[HSE06] Na3Er3TeS8 in R-3m (remark: 4f levels left out): computed Eg^dir = 2.66 eV, bandgap calculated with spin–orbit coupling (SOC) = 2.37 eV, computed minimum direct band gap with spin-orbit coupling = 2.60 eV
[r²SCAN] Ba1 Cu1 O8 Se2 in No. 2: modulus of rigidity (G) = 26.9 GPa, elastic modulus (E) = 68.5 GPa, Poisson coefficient = 0.27, ρ_calc = 4.88 g/cm³, B = 45.7 GPa, elastic anisotropy (universal index) = 1.4
[r²SCAN] Ba1 C2 N2 S2 in No. 15: mean atomic volume = 21.9 A^3/atom [observed: volume = 21.29 Å³/atom (diffraction)]
[r²SCAN] ordered Mg₀.₂₅Cd₀.₂₅Zn₀.₅O in No. 121 (remark: signs depend on the cell's orientation): clamped-ion electro-optic coefficient r41 = 3.01 pm/V, clamped-ion electro-optic coefficient r63 = 3.00 pm/V
[AMSET, without screening, in r2SCAN with spin-orbit coupling] ordered KIn₀.₅Ga₀.₅Sn₂ in No. 9, temperature: 600, carriers: holes, doping: 19: Seebeck coefficient calculated with AMSET at 600 K and a hole concentration of 10¹⁹ cm⁻³ = 358 uV/K
[r²SCAN] C5 Mo2 Si3 in No. 160: length of lattice vector a = 3.100 Å, c-axis length = 40.93 Å, ρ_calc = 4.917 g/cm³, mean nearest-neighbour (NN) spacing = 1.918 Å, shortest Si–neighbor distance in the first coordination shell = 1.873 Å, first-shell Si bond distance (max.) = 1.952 Å
[r²SCAN] Ag1 Ga1 Se4 Zn2 in No. 121: 11 component of the elastic stiffness tensor in Voigt notation = 83.4 GPa, 12 component of the elastic stiffness tensor in Voigt notation = 52.0 GPa, 13 component of the elastic stiffness tensor in Voigt notation = 52.3 GPa, 33 component of the elastic stiffness tensor in Voigt notation = 79.3 GPa, 44 component of the elastic stiffness tensor in Voigt notation = 32.2 GPa, 66 component of the elastic stiffness tensor in Voigt notation = 33.5 GPa
[DD-r2SCANH with spin-orbit coupling] Au1 Cl6 Ge2 Li1 in No. 148: computed band gap = 6.24 eV
[r2SCAN on a learned potential's paths] O16 Sr2 Zr7 in No. 148, V_Sr migration, ion charge: 2, path: the easiest: E_mig = 1.44 eV
[r²SCAN] Mg1 Pd1 Pt14 in No. 123: ρλ product along the least favorable axis = 6.66 ×10⁻¹⁶ Ω m²
[r2SCAN with HSE06 band edges] luzonite Ga₀.₇₅Al₀.₂₅As, silicon incorporated on the aluminum sublattice: (+/0) level relative to the valence band maximum = 1.65 eV, (+/0) level's depth below the conduction band minimum = 0.01 eV
[r²SCAN] Mg3Zn2Se5 in R-3m: length of lattice vector a = 3.828 Å, c-axis length = 46.86 Å, ρ_calc = 5.013 g/cm³, mean nearest-neighbour (NN) spacing = 2.693 Å
[r2SCAN+rVV10] Ag1 Ca1 Sr1 Te3 in No. 63: size of the Ca NMR quadrupolar coupling CQ = 0.455 MHz, highest Ca NQR frequency = 0.098 MHz
[r²SCAN] Fe1 Ga1 Mn1 Rh1 in No. 115: partial DOS of Mn 3d states at EF per eV and Mn atom = 0.27, partial DOS of Fe 3d states at EF per eV and Fe atom = 1.17, partial DOS of Rh 4d states at EF per eV and Rh atom = 0.43, partial DOS of Ga 4s states at EF per eV and Ga atom = 0.011, partial DOS of Ga 4p states at EF per eV and Ga atom = 0.20
[r2SCAN+U] Cr1 Mn3 O6 in No. 148, at T = 300 K: phonon frequency below which 50% of the heat is carried = 70 cm⁻¹, phonon frequency below which 90% of the heat is carried = 208 cm⁻¹
[r²SCAN] PaPtCu in P63/mmc: heat of formation = -0.67 eV/atom